Formula, Symmetry, System, Method, Remark, Result, expt.
S₃SnSr, Pnma, conduction-band electrons, HSE06 + SOC, -, thermopower S with 1e+18 carriers/cm³ at 900 K -657 μV K⁻¹; thermopower S with 1e+19 carriers/cm³ at 900 K -459 μV K⁻¹; thermopower S with 1e+20 carriers/cm³ at 900 K -264 μV K⁻¹; thermopower S with 1e+21 carriers/cm³ at 900 K -92 μV K⁻¹, -
Nb₃Rh, Fm3̄m, -, r²SCAN, -, calculated bandgap energy 0.00 eV, "Nb3Rh (Pm-3n): band gap 0 eV (a metal, no gap)"
Cu₂HgS₄Sn, I4̄2m, "Cu_Sn defect, in the growth limit that most favours this defect", r2SCAN with HSE06 band edges, further charges may be stable, "formation energy (charge -1, Fermi level at VBM) 1.55 eV; formation energy (charge -2, Fermi level at VBM) 2.44 eV; formation energy (charge -3, Fermi level at VBM) 3.77 eV", -
Mg₅Pt, P6̄2m, -, r²SCAN, -, plasma frequency 6.46 eV; Fermi-surface rms average of vF 9.09 ×10⁵ m/s; product of resistivity and mean free path 11.1 ×10⁻¹⁶ Ω m²; smallest principal plasma frequency 6.33 eV; largest intraband plasma frequency 6.73 eV; ρ0λ along the best axis 10.3 ×10⁻¹⁶ Ω m², -
CaLa₄Te₅, I4/mmm, -, PBEsol + SOC, -, room-temperature resistivity 31.0 uOhm cm, -
PtS₃SeW, Cm, -, r²SCAN, doubtful: it includes the strain energy of another functional's geometry, ΔEf -0.35 eV atom⁻¹, -
AgCd₂Fe, P4/mmm, +2% isotropic strain within the (001) plane, GGA-PBEsol, -, strain perpendicular to the (001) plane -3.148 %, -
Sr2NbO3N, Cmcm, electrons, HSE06 + SOC, -, thermopower S with 1e+18 carriers/cm³ at 900 K -575 μV K⁻¹; thermopower S with 1e+19 carriers/cm³ at 900 K -376 μV K⁻¹; thermopower S with 1e+20 carriers/cm³ at 900 K -180 μV K⁻¹, -
Li₃S₄TiTl, P4̄3m, -, r2SCAN+rVV10 shifted to the HSE06 gap, -, "direct optical absorption onset E_onset at 10 μm⁻¹ 3.89 eV; 589 nm absorption coefficient due to k-conserving transitions 0.00 per μm; ideal solar cell efficiency η (thickness L = 0.5 μm, direct absorption) 0.9 %", -
As₂BRb₃, C2/c, pressurized to 1.5 GPa, GGA-PBEsol, without LO-TO splitting, highest phonon wavenumber at q = 0 (without LO–TO splitting) 997 cm-1, -
SbO2H5Cl6, C2/c, -, r2SCAN+rVV10, -, mean Bader effective charge QB of Sb 2.36 e; mean Bader effective charge QB of O -1.20 e; mean Bader effective charge QB of H 0.64 e; mean Bader effective charge QB of Cl -0.53 e, -
C14 Co₂Nb, -, -, r²SCAN, -, shear modulus G 44 GPa; elastic modulus (E) 122 GPa, Co2Nb (Fd-3m): Young's modulus 290 GPa (nanoindentation)